Simulation summary

Experiment gives AuZn (Pm-3m) a formation enthalpy of -46.1 kJ/mol (298 K).
Task: estimate the DFT-r2SCAN result for trigonal AuZn [#157].
Answer: formation energy per atom -0.23 eV per atom

Q: What does r2SCAN+U shifted to the HSE06 gap give for triclinic Ba2Fe3HP6O22 [#2]?
A: The long-wavelength refractive index is 1.72, the ion-clamped dielectric constant is 2.95, the index of refraction at 589 nm is 1.75, the birefringence Δn at long wavelengths is 0.043, the birefringence Δn at 589 nm is 0.049 and the νd is 30.

Task: estimate the TM result for orthorhombic V4O9 [#62] (+1.5% uniaxial strain along [010]) (remark: doubtful: the average over energy may be far from the value at the Fermi level itself, and can even change the other way).
Answer: near-Fermi-level density of states (DOS, window half-width ≈ 0.4 eV) 0.211 states/eV per atom

Q: What does DFT-r2SCAN give for trigonal ZnBeSe2 [#156]?
A: The formation energy per atom is -0.85 eV per atom.

Q: What does DFT-r2SCAN give for triclinic CsRb6KO [#1]?
A: The volume per atom is 72.8 A^3/atom.

Task: estimate the r2SCAN + SOC result for cubanite (CuFe2S3).
Answer: MCA constant 0.45 MJ/m³ and magnetocrystalline energy 0.15 meV per magnetic atom

Q: What does DFT-r2SCAN give for Y3Sc [Pmm2]?
A: The Js is 0.25 T and the spin polarisation P(EF) is -5 %.

In the lab, WSe2 (P63/mmc) shows a highest zone-centre phonon of 310 cm⁻¹ (resonant Raman scattering).
Q: What does r2SCAN+rVV10 give for hexagonal WSe2 [#187] (remark: without LO-TO splitting)?
A: The highest phonon wavenumber at q = 0 (without LO–TO splitting) is 311 cm^-1.

Task: estimate the DFT-r2SCAN result for hexagonal RuBe2 [#194].
Answer: G 137 GPa and elastic modulus 338 GPa

Task: estimate the r2SCAN+rVV10 result for monoclinic CsBaNbSe4 [#11].
Answer: electron mass parallel to the b-axis 0.97 m₀, effective electron mass at 4° to the a direction 2.9 m₀ and electron effective mass me* at 4° from the (001) normal 4.4 m₀

Task: estimate the r2SCAN+D3(BJ) result for rhombohedral CBrN [#160].
Answer: volume per atom 21.7 A^3/atom

Task: estimate the GAM result for the neutral V_{Se} defect in tetragonal ThSiSe [#139] (30-atom cell, from the pure elements) (remark: doubtful: it includes the strain energy of another functional's geometry).
Answer: ΔEf 2.76 eV

Q: What does DFT-r2SCAN give for rhombohedral ScAsO3 [#160] (at 600 K)?
A: The 50% quantile of the κL-weighted phonon frequency distribution for a 100 nm grain size is 75 cm^-1 and the 90% quantile of the κL-weighted phonon frequency distribution for a 100 nm grain size is 151 cm^-1.

Task: estimate the r2SCAN+rVV10 result for tetragonal CsLi2I3 [#115].
Answer: ab-plane effective electron mass 0.44 m₀ and electron mass parallel to the c-axis 2.1 m₀

Task: estimate the DFT-r2SCAN result for the (121) surface of RaTiO3 [Pbcm].
Answer: surface energy γ 0.78 J/m^2

Q: What does DFT-HSE06 give for tetragonal Gd2Y2O4TeF2 [#139]?
A: The computed lowest direct bandgap is 2.43 eV, the mass per unit volume is 6.72 g/cc and the ΔE vs. competing phases is 18 meV per atom.

Task: estimate the DFT-r2SCAN result for trigonal YBiMoO6 [#163].
Answer: average net Bader charge per Y atom 2.25 e, average net Bader charge per Bi atom 2.08 e, average net Bader charge per Mo atom 2.85 e and average net Bader charge per O atom -1.20 e

Q: What does DFT-r2SCAN give for tetragonal Mn3Pd12In [#123]?
A: The B0 is 161 GPa.

Q: What does HSE03+SOC give for orthorhombic ScTaCo2Bi2(100) surface [#31] (8.6 Å film)?
A: The computed direct band gap is 0.456 eV.

Q: What does DFT-r2SCAN give for orthorhombic ordered Mg2.5Zn0.5N2 [#59]?
A: The per-axis rms displacement of Mg atoms from equilibrium at 0 K is 0.051 angstrom, the per-axis rms displacement of Zn atoms from equilibrium at 0 K is 0.042 angstrom and the per-axis rms displacement of N atoms from equilibrium at 0 K is 0.055 angstrom.

Q: What does PET-OMat-S (machine-learned potential) give for tetragonal Sr2Au2NiO2Se2 [#139]?
A: The lowest optical phonon frequency at Γ (imaginary shown as negative) is -58.45 cm^-1.

Q: What does DFT-r2SCAN give for tetragonal W3Mo4 [#139]?
A: The average net Bader charge per W atom is -0.08 e and the average net Bader charge per Mo atom is 0.06 e.

Task: estimate the PET-MAD-S 1.6 (machine-learned potential) result for orthorhombic HfMoPt4 [#47].
Answer: volume per atom 16.0 A^3/atom

In experiments on SiC (3C, F-43m), the defect level above the valence band is 200 meV (for Al, acceptor, approximate value, Hall effect). In experiments on SiC (β, F-43m), the defect level above the valence band is 200 meV, or 0.2 eV (for Al, acceptor).
Task: estimate the DFT-HSE06 result for the Al_{Si} defect in zinc blende SiC.
Answer: acceptor ionization energy (0/−) 0.18 eV and (0/−) level's depth below the conduction band minimum 2.05 eV